Y2Ni2Ga7Ge (I4mm) by r2SCAN → solar absorptivity of a planar surface 37 %, plasmonic quality factor −ε$_{1}$/ε$_{2}$ at 633 nm 0.00, reflectance at 633 nm 59 %, visible light transmission (VLT) at 10 nm film thickness 16 %, variation of reflectance R with polarisation at 633 nm 10 points, imaginary part of the interband dielectric function averaged over 800–2500 nm 41.2
rock-salt KF by PBE → V/N 20 Å3/atom [experiment: volume = 19.11 Å³/atom (diffraction)]
monoclinic NiFeOF$_{3}$ (P2$_{1}$) by r²SCAN+U → largest atomic magnetic moment 3.83 μ_B, saturation magnetization 0.00 T, ferromagnetic stabilization energy relative to the lowest competing magnetic order -115 meV per magnetic atom
hexagonal RbNaTe (P6$_{3}$/mmc) by r2SCAN → net spin moment 0.0 μ_B/atom
trigonal SrLaPt$_{2}$Sb$_{2}$ (P-3m1) by r2SCAN → ρ 8.99 g/cm³, decomposition energy (negative if stable) -9 meV atom⁻¹, cohesive energy per atom 4.92 eV per atom, DOS at E$_{F}$ 0.23 per eV per atom
tetragonal MoRuN (P4/nmm) by r2SCAN → formation enthalpy -0.1 eV per atom
tetragonal WGeSi (I4mm) by PBEsol → cell length a 3.256 Å, lattice constant c 8.016 Å
monoclinic Ge$_{3}$Si$_{2}$Te$_{5}$ (Cm) by r²SCAN+D4 → exfoliation energy 21.2 meV/Å^2, exfoliation energy excluding the vdW contribution 10.4 meV/Å^2
cubic Na$_{4}$H$_{3}$Cl (Pm-3m) by PET-OMAD-S (machine-learned potential) → Voigt–Reuss–Hill shear modulus 16.45 GPa, Young's modulus (Voigt–Reuss–Hill average) 40.04 GPa, Γ-point frequency of the computational cell's topmost phonon branch 648.3 cm-1, mixing enthalpy with respect to Fm-3m NaCl and Fm-3m NaH 62.98 meV atom⁻¹, VRH Poisson's ratio 0.217, longitudinal sound velocity v$_{l}$ (polycrystalline) 5.403 km/s
tetragonal Eu$_{2}$MoO$_{4}$S$_{2}$ (I-42m) by r2SCAN → largest atomic magnetic moment 6.30 μ_B, saturation magnetization 0.00 T, Fermi-level spin polarization magnitude 0.0 %, ferromagnetic stabilization energy relative to the lowest competing magnetic order -8 meV per magnetic atom
orthorhombic YCuS$_{2}$ (Pnma) by r²SCAN+rVV10 → ρ 4.39 g/cm³, decomposition energy (negative if stable) 19 meV atom⁻¹, cohesive energy per atom 5.27 eV per atom
CdTe, at 2 GPa by PBEsol (remark: without LO-TO splitting) → maximum zone-center phonon frequency (no LO-TO splitting) 154 cm-1 [experiment: CdTe (F-43m) at ambient pressure: highest zone-centre phonon = 141 cm⁻¹ (Raman scattering)]
B2NP (P3m1), +1.8% shear strain between [11-20] and [1-100] by RPBE → E(ε) − E(0) 1.507 meV atom⁻¹, shear component of the stress tensor 2.975 GPa
Ti4Nb2O13 (C2/c) by HSE06 → theoretical smallest valence-to-conduction band separation at the same k-point 3.66 eV
hexagonal CaMgAg (P-62m) by r2SCAN → solar absorptivity of a planar surface 20 %, plasmonic quality factor −ε$_{1}$/ε$_{2}$ at 350 nm 1.26, reflectance at 350 nm 60 %, visible light transmission (VLT) at 10 nm film thickness 46 %, variation of reflectance R with polarisation at 350 nm 11 points
NaCl-type CaS by PBE → Voigt–Reuss–Hill shear modulus 39.79 GPa, Young's modulus (Voigt–Reuss–Hill average) 96.99 GPa, elastic stiffness constant C$_{11}$ 125.2 GPa, elastic stiffness constant C$_{12}$ 23.61 GPa, elastic stiffness constant C$_{44}$ 33.76 GPa
cubic CsH (Pm-3m) by r²SCAN+rVV10 → orientation-averaged dn/dp 34.60 10⁻³ per GPa, maximum stress-optic coefficient 6.7 per TPa, max. AOFM for longitudinal acoustic waves 20.87 10⁻¹⁵ s³/kg, maximum n⁷p²/(ρv) for Brillouin scattering 276.6 10⁻⁹ m² s/kg
PbTe (Fm-3m), on the lattice of BaTe by PBEsol → VRH Poisson's ratio 0.078, longitudinal sound velocity v$_{l}$ (polycrystalline) 2.252 km/s, v$_{t}$ (polycrystal) 1.523 km/s, elastic-constant Debye temperature T$_{D}$ 142.5 K [experiment: unstrained PbTe (NaCl type, Fm-3m): transverse speed of sound = 1600 m/s; unstrained PbTe (cubic, Fm-3m): Poisson's ratio = 0.27 (293 K, polycrystal average from single-crystal data), Debye temperature = 125 K (single crystal); unstrained PbTe (rock-salt, Fm-3m): longitudinal speed of sound = 2910 m/s (ultrasonic)]
tetragonal TaSiAs (P4/nmm) by r²SCAN+rVV10 → formation enthalpy -0.6 eV per atom
tetragonal TlSe by r2SCAN → highest hole effective mass in any crystal direction 1.15 m0, VB1–VB2 splitting at the VBM 0.95 eV, smallest vertical gap to the next band up among states near the conduction band edge 1.31 eV, smallest separation ΔE$_{min}$ to the next band for near-edge hole states 0.85 eV, splitting between the spin-up and spin-down conduction band minima 0.00 eV, abs(E$_{v}$↑ − E$_{v}$↓) 0.00 eV [experiment: hole mass = 0.6 m_e (conductivity and Hall effect)]
La2TcO5 (C2/c) by r2SCAN → formation enthalpy -2.9 eV per atom
elpasolite Cs$_{2}$NaLaCl$_{6}$ (Fm-3m) by r²SCAN, of the electrons alone, at long wavelengths → birefringence Δn 0.000, real part of the refractive index 1.630
CdI2-type TiTe$_{2}$, ultrathin sheet, 4 layers by PBEsol+D3(BJ)-ATM → cleavage energy E$_{cl}$ 1.0 J/m²
(100)-oriented monoclinic WTi$_{5}$C$_{6}$ surface (C2/m), 6.4 Å film by LDA → average nearest-neighbor distance ⟨d$_{NN}$⟩ 2.093 Å, extent of the slab's atomic coordinates along the surface normal 4.334 Å, minimum distance between any two atoms 2.050 Å